First-principles data

In experiments on unstrained SZn (sphalerite, F-43m), the band gap is 3.6 eV (at Γ). Within WC, sphalerite (SZn) (+3% (001) biaxial strain) is found to have a computed band gap of 1.83 eV. Within DFT-r2SCAN, CsSnIO6 (Imma) is found to have a net magnetic moment of 0.00 μB per atom. Within AMSET (r²SCAN's bands fitted to HSE06's, with spin-orbit coupling), CuGaS₄Zn₂ (I-4) (temperature: 300, bands: hse06, carriers: holes, doping: 19) is found to have a mobility of holes at 300 K by AMSET of 34 cm²/(V s), a mobility of holes at 300 K by AMSET along the second-best axis of 35 cm²/(V s), a share of polar phonons in the pure crystal's scattering of holes at 300 K of 95 %, a rate at which polar phonons scatter holes in the pure crystal at 300 K of 55.6 per ps, a mobility with 10¹⁹ holes per cm³ at 300 K by AMSET of 26 cm²/(V s) and a conductivity with 10¹⁹ holes per cm³ at 300 K by AMSET of 41 S/cm. As measured, undoped Cl2Mg (R-3m) has a band gap of 9.2 eV. The neutral Mg vacancy in beta-Cl₂Mg (P-3m1) (biaxial ε∥ = +1% on (0001), 72 atoms/cell) was studied in r²SCAN+D4, where its computed widest gap near the Fermi level equals 5.840 eV and its computed gap between filled and empty levels equals 0.000 eV. layered CoLiO₂ (R-3m) was studied in DFT-PBEsol (remark: doubtful), where its mean electronic relative permittivity equals 8.864 and its long-wavelength refractive index (mean over directions) equals 2.977. In experiments on RhMg (Pm-3m), the volume is 14.88 Å³/atom (diffraction). Within DFT-PBEsol, CsCl-type RhMg (Pm-3m) is found to have a volume of 14.7 Å³ per atom. Cs2Sn2S5 (P-43m) was studied in r²SCAN+rVV10, where its formation energy equals -0.88 eV per atom. Nb₂Se₃Te₆Ti₄ (Cm) was studied in r²SCAN+D4, where its density equals 6.33 g/cm³, its energy above competing phases equals 91 meV/atom and its states at Fermi level equals 0.24 per eV per atom. Within r²SCAN+rVV10, CSnTi₃ (Pm-3m) (without spin polarization) is found to have a volume of 15.0 Å³ per atom. Experimentally, HfO3Sr (orthorhombic perovskite, Pnma) has a density of 7.6 g/cm³. HfO₃Sr (Cmcm) was studied in DFT-r2SCAN, where its density equals 7.74 g/cm³ and its cohesive energy equals 6.88 eV/atom. ZnNbN2 (R3m) was studied in DFT-r2SCAN, where its formation energy equals -0.65 eV per atom. In the lab, unstrained O5Ta2 (Amm2) shows a band gap of 4.0 eV (powder, diffuse reflectance). Within HSE06@PBE, O₅Ta₂ (Cm) (+1.6% [001] uniaxial strain) is found to have a computed smallest direct gap of 4.964 eV.